Compound & Space group & Case & Method & Remark & Result & observed \\
\hline
Ag3VO4 & I-42m & holes & r2SCAN + SOC & The undoped crystal's own electrons and holes change the coefficient by 10 μV/K or more up to 10¹⁸ per cm³ at 600 K and up to 10¹⁹ at 900 K, and the second set's often at heavier doping and lower temperature too. Those values, of which some even have their sign reversed, hang on the gap, and on giving electrons and holes the same relaxation time. r2SCAN usually makes a gap too narrow. HSE06 gives these bands a gap of 1.98 eV & Seebeck coefficient at 300 K and a carrier concentration of 1e+18 cm⁻³ 676 uV/K; Seebeck coefficient at 300 K and a carrier concentration of 1e+19 cm⁻³ 478 uV/K; Seebeck coefficient at 300 K and a carrier concentration of 1e+20 cm⁻³ 285 uV/K; Seebeck coefficient at 300 K and a carrier concentration of 1e+21 cm⁻³ 117 uV/K & - \\
As$_{2}$CaMn & I4/mmm, No. 139 & at 1.5 GPa & HSE06 & - & calculated band gap E$_{g}$ 0.00 eV & - \\
F$_{5}$GeHg & P$\bar{1}$, No. 2 & - & r2SCAN+rVV10 shifted to the HSE06 gap & - & long-wavelength refractive index 1.67; high-frequency dielectric constant 2.79; index of refraction n for 589 nm light 1.71; zero-frequency electronic birefringence Δn(0) 0.211; birefringence Δn at 589 nm 0.272; Abbe number 20 & - \\
Br$_{4}$Cs$_{2}$I$_{2}$Th & I4/mmm, No. 139 & - & r2SCAN+rVV10 & - & energy above the hull (EAH) 7 meV atom⁻¹; cohesive energy per atom 3.79 eV per atom; ρ$_{calc}$ 4.77 g/cm^3; spin-orbit-corrected formation energy per atom -1.925 eV per atom & - \\
Ag3Sn & P63/mmc & - & r2SCAN & - & V/N 18.9 A^3/atom & Ag3Sn (Pmmn): volume = 18.49 Å³/atom (diffraction) \\
Co2 In1 Tb1 & Pmma & (001) surface, In-terminated, with Tb beneath & r2SCAN & - & specific surface energy 0.91 J m-2 & - \\
O$_{6}$SrV$_{2}$ & Pbcn, No. 60 & - & r2SCAN's bands fitted to HSE06's (with spin-orbit coupling) & - & electronic band gap used (HSE06 hybrid functional, spin-orbit effects included) 3.42 eV & - \\
Ca4In3Sn & P4/mmm & - & r2SCAN & - & Im ε$_{inter}$ at ħω = 3 eV 8.3; Im ε$_{inter}$ at ħω = 5 eV 5.4 & - \\
B$_{3}$O$_{6}$Sc & Ibam, No. 72 & temperature: 300 & HSE06 & - & largest eigenvalue of the κ$_{l}$ tensor at 300 K (HSE06 + BTE) 9.23 W/m-K; Tr(κ$_{L}$)/3 of the isotope-pure crystal at 300 K from the phonon Boltzmann equation with HSE06 6.50 W/m-K; HSE06-BTE ratio of four-phonon to total scattering for heat-conducting modes at T = 300 K 8.9 %; phonon mean-free-path at a normalised accumulated thermal conductivity of 0.5 at 300 K (Peierls–Boltzmann equation, HSE06) 9.7 nm; κ$_{ph}$(300 K) along a from HSE06 Boltzmann transport calculations 4.83 W/m-K; HSE06-BTE κ$_{l}$ ∥ b at 300 K 4.96 W/m-K & - \\
GaIrNiSc & I$\bar{4}$m2, No. 119 & - & r2SCAN & - & electric field gradient V$_{zz}$ at Sc -0.42 ×10²¹ V/m²; quadrupole asymmetry parameter for scandium 0.00; Sc quadrupolar coupling constant C$_{Q}$ (absolute value) 2.25 MHz; highest Sc NQR frequency 0.481 MHz; electric field gradient V$_{zz}$ at Ni -1.39 ×10²¹ V/m²; quadrupole asymmetry parameter for nickel 0.00 & - \\
AuCl$_{3}$ & P2$_{1}$/c, No. 14 & - & HSE06+D3(BJ) & - & calculated band gap E$_{g}$ 2.37 eV & - \\
C$_{16}$H$_{26}$Cu$_{2}$N$_{4}$O$_{12}$ & P$\bar{1}$, No. 2 & - & r2SCAN+rVV10 & - & band gap pressure coefficient -50.5 meV/GPa; calculated bandgap volume deformation potential α$_{V}$ 0.81 eV; calculated V(∂E$_{g}$^dir/∂V) 0.80 eV; bulk modulus (K) 16.1 GPa & - \\
CuLiS$_{4}$SiSr & Pc, No. 7 & - & DD-RSH-CAM with spin-orbit coupling & - & calculated band gap E$_{g}$ 4.47 eV & - \\
HfSnV & I4/mmm, No. 139 & - & HSE06 & - & C33 219.0 GPa; C44 70.97 GPa; ν$_{H}$ 0.349 & - \\
LiO$_{6}$SbTe & P$\bar{3}$1c, No. 163 & - & r2SCAN & - & n-type DOS effective mass 0.45 m0; effective density of states for electrons at T = 300 K 7.7e+18 cm^-3; ΔE to next CB 0.79 eV; valence-band hole effective mass 4.1 m0; hole DOS mass m$_{dh}$ 7.4 m0; N$_{V}$ (300 K) 5.1e+20 cm^-3 & - \\
C$_{2}$H$_{6}$O$_{6}$Zn & P2$_{1}$/c, No. 14 & - & r2SCAN+rVV10 & - & shear modulus 13.3 GPa; Young's modulus of elasticity 34.9 GPa; Poisson's ratio 0.32; ρ$_{calc}$ 2.32 g/cm^3; bulk modulus (K) 30.7 GPa; universal elastic anisotropy index 0.67 & - \\
O$_{8}$Ta$_{2}$Zn$_{3}$ & C2/c, No. 15 & at 600 K & r2SCAN & - & median phonon mean free path for heat conduction 40 nm; median phonon group velocity (heat-carrying modes) 2.4 km/s; median phonon scattering time for heat-carrying modes 13 ps & - \\
LiNbO3-type NiO$_{3}$Ti & - & Sb$_{\mathrm{Ni}}$, 1 in 8 & r2SCAN & not the ground state & net spin magnetisation per cell 13 Bohr magnetons; highest spin magnetic moment among all atomic sites 1.627 Bohr magnetons & - \\
In2AlCrS6 & C2/c & - & r2SCAN & - & Pugh's ratio B/G 2.27; v$_{l}$ 5.43 km/s; transverse speed of sound 2.86 km/s; mean sound velocity v$_{m}$ 3.20 km/s; Debye temperature 346 K; minimum lattice thermal conductivity 0.82 W/m-K & - \\
Mn$_{4}$MoTa$_{5}$ & P4/mmm, No. 123 & - & r2SCAN & - & L* value 81; CIE a* 0.00; b* value 0.00; C*$_{ab}$ 0.00 & - \\
BrCl$_{3}$Cs$_{4}$ & Cmmm, No. 65 & S$_{\mathrm{Cl}}$ (site 2 of 2), 1 in 12 & r2SCAN & - & substitution energy 3.33 eV & - \\
P-phase NaNbO$_{3}$ & Pbcm, No. 57 & on the r2SCAN structure & DD-r2SCANH with spin-orbit coupling & - & calculated direct band gap 4.53 eV & smallest direct gap = 4.45 eV (295 K, spectroscopic ellipsometry) \\
C$_{4}$H$_{8}$N$_{12}$O$_{6}$ & P2$_{1}$/c, No. 14 & - & r2SCAN+rVV10 shifted to the HSE06 gap & - & energy at which direct absorption first reaches 1 per micrometre 3.16 eV; calculated absorption onset energy minus bandgap 0.00 eV; energy at which direct absorption first reaches 10 per micrometre 3.32 eV; direct absorption coefficient at 589 nm 0.00 per μm; ideal PCE at 0.5 μm absorber thickness (direct transitions only) 3.1 % & - \\
Mg$_{2}$ORaS$_{2}$ & Immm, No. 71 & - & LDA & - & hole effective mass (harmonic mean over directions) 0.535 m0 & - \\